Measurements on PuSn3 (Cu3Au type, Pm-3m, 4 atoms per cell, X-ray diffraction) yield a volume of the unit cell of 99.25 Å³. By experiment, one obtains for Cs2TaAgS4 (Fddd, 64 atoms per cell, diffraction) a volume of the unit cell of 2073 Å³. By experiment, one obtains for EuOs4Sb12 (Im-3, 34 atoms per cell, X-ray diffraction) a volume of the unit cell of 809.2 Å³. Measurements on Cu (fcc, Fm-3m, 4 atoms per cell, polycrystal, electrodeposited, 99.8% pure) yield a volume of the unit cell of 46.97 Å³. Measurements on ZnO (P63mc, Z = 2, 298 K) yield a volume of the unit cell of 47.09 Å³. Measurements on Mo5Si3 (W5Si3 type, I4/mcm, 32 atoms per cell) yield a volume of the unit cell of 456 Å³. By experiment, one obtains for Y3Sc2Ga3O12 (garnet, Ia-3d, 160 atoms per cell, powder X-ray diffraction) a volume of the unit cell of 1919 Å³. Measurements on Tm5Ir4Ge10 (Sc5Co4Si10 type, P4/mbm, Z = 2) yield a volume of the unit cell of 704.1 Å³.